DFT results

CaAl₂ThO₆ [Pmn2₁] by DFT-PBEsol => average linear CTE at room temperature from full quasi-harmonic PBEsol calculations 7.7 10⁻⁶/K, fraction of the positive contribution to thermal expansion canceled by modes with negative Grüneisen parameters at room temperature (PBEsol) 0.0 %
Lu₂Os₃Al [P6₃/mmc] by DFT-r2SCAN => magnetic moment 0.19 Bohr magnetons per atom
ScPb2PS6 [Fm-3m] by PET-OMAD-S (machine-learned potential) => lowest zone-center optical phonon frequency (negative if imaginary) -155.0 cm-1
CdP2O6 [P-31m], on the lattice of CdAs2O6 by DFT-PBEsol => average electron effective mass 0.28 m_e
cubic perovskite strontium hafnium oxide by DFT-r2SCAN => D_calc 7.47 g cm⁻³, energy above the convex hull of competing phases 39 meV/atom, cohesive energy Ec 6.95 eV/atom [measured: SrHfO3 (perovskite): density 7.74 g/cm³ (from unit-cell volume)]
BaAlGeH [P3m1], +1% biaxial strain in the (0001) plane by DFT-r2SCAN => atomic volume 21.8 Å3/atom [measured: unstrained BaAlGeH (P3m1): volume 21.32 Å³/atom (300 K, diffraction)]
Na₂TiO₃ [C2/c], gap: G0W0 by G0W0 from r2SCAN => calculated smallest direct gap from G₀W₀, neglecting the electron–hole interaction 6.34 eV
InGaO₃ [R3̄], -0.8% uniaxial strain parallel to [11̄00] by DFT-PBEsol => calculated band-gap energy 1.45 eV [measured: unstrained InGaO3 (β-Ga2O3 type, C2/m): band gap 3.3 eV (approximate)]
Rb₂W₃Mo₃S₆ [P6̄] by r2SCAN+rVV10 => D_calc 6.51 g cm⁻³, energy above the convex hull of competing phases 29 meV/atom, cohesive energy Ec 5.36 eV/atom
wurtzite mercuric sulfide, in the unit cell of CdS by HSEsol => calculated band-gap energy 0.46 eV [measured: unstrained HgS (α (cinnabar, hexagonal), P3121): band gap 2.0 eV]
Ba₂NCl [R3̄m] by SevenNet-l3i5 (machine-learned potential) => atomic volume 28.7 Å3/atom
RbY₂H₇ [Cmmm] by DFT-PBE => D_calc 2.73 g cm⁻³, energy above the convex hull of competing phases 146 meV/atom, cohesive energy Ec 2.88 eV/atom
AcCrS₃ [Imma] by r2SCAN+rVV10 => average electron effective mass 0.56 m_e
Na₃Y₃I₄Br₈ [P2/m] by DFT-PBE => formation enthalpy -1.65 eV/atom
hcp hafnium metal, +3% shear, axes [0001] and [112̄0] by DFT-PBEsol => D(E) averaged from about 0.2 eV below to about 0.2 eV above EF 0.810 states/eV per atom, average electron speed at the Fermi level 3.788 10⁵ m/s, ħω_p (directional average) 4.219 eV, orientation-averaged ρλ product 13.44 10⁻¹⁶ Ω m², strain energy 3.584 meV/atom, shearing stress 1.654 GPa
ScMgNi₄ [F4̄3m] by DFT-r2SCAN => atomic volume 13.0 Å3/atom
kotulskite (PdTe) [P63/mmc] by DFT-r2SCAN => D_calc 8.94 g cm⁻³, cohesive energy Ec 3.54 eV/atom, total density of states (TDOS) at EF 0.53 per eV per atom [measured: density 9.18 g/cm³ (kotulskite, nickeline type), cohesive energy 626 kJ/mol (heats of formation)]
PmIr₂P₂ [P4/nmm] by DFT-r2SCAN => D_calc 11.95 g cm⁻³, energy above the convex hull of competing phases -59 meV/atom, total density of states (TDOS) at EF 0.29 per eV per atom
Fe₃In [Pm3̄m] by rSCAN => magnetic moment 1.91 Bohr magnetons per atom
Nb2VGa [P42/mmc] by DFT-PBE => maximum local magnetic moment 0.68 Bohr magnetons, spontaneous magnetization 0.18 T, absolute DOS spin polarization at EF 7 %, FM stabilisation energy against the most favourable competing order 4.3 meV per magnetic atom
SiGe [P-3m1] by DFT-r2SCAN => calculated minimum direct energy gap 0.405 eV
beryllium molybdate [C222₁] by r2SCAN+U => D_calc 2.43 g cm⁻³, energy above the convex hull of competing phases 16 meV/atom
3R-copper(I) gallium oxide, +1% equibiaxial strain in (0001) by GLLB-SC => calculated band-gap energy 2.06 eV [measured: unstrained CuGaO2 (R-3m): band gap 2.55 eV (powder, optical absorption)]
half-Heusler titanium cobalt antimonide, under 4 GPa by AM05 (remark: doubtful: the differences between the cells may be largely numerical noise or rounding; without LO-TO splitting) => maximum zone-center phonon frequency (no LO-TO splitting) 276 cm-1 [measured: TiCoSb (half-Heusler, F-43m) at ambient pressure: highest zone-centre phonon 264 cm⁻¹ (300 K, Raman spectroscopy)]
CsICl2 [R-3m] by rev-vdW-DF2 => D_calc 3.96 g cm⁻³, energy above the convex hull of competing phases -44 meV/atom [measured: density 3.86 g/cm³]
Tl₂AgSbSe₄ [R3m] by r2SCAN+rVV10 => G-modulus 20 GPa, elastic modulus (E) 53 GPa
disodium tellurite [Cc] by r2SCAN+rVV10 => atomic volume 14.5 Å3/atom [measured: Na2TeO3 (P21/c): volume 14.67 Å³/atom (diffraction)]
RaPdH₂ [P3₁21] by DFT-r2SCAN => energy above the convex hull of competing phases -12 meV/atom
B2 TiRu [Pm-3m], -0.5% biaxial strain in the (001) plane by PBE+rVV10L => atomic volume 14.4 Å3/atom [measured: unstrained TiRu (Pm-3m): volume 14.47 Å³/atom (diffraction)]
Pu₂RuAg [P4/mmm] by DFT-PBE => formation enthalpy -0.08 eV/atom
Ba₂SrHg₃ [P3̄m1] by DFT-PBEsol => formation enthalpy -0.58 eV/atom
HgZn₃Te₄ [P4̄3m] by r2SCAN+rVV10 => magnetic moment 0.00 Bohr magnetons per atom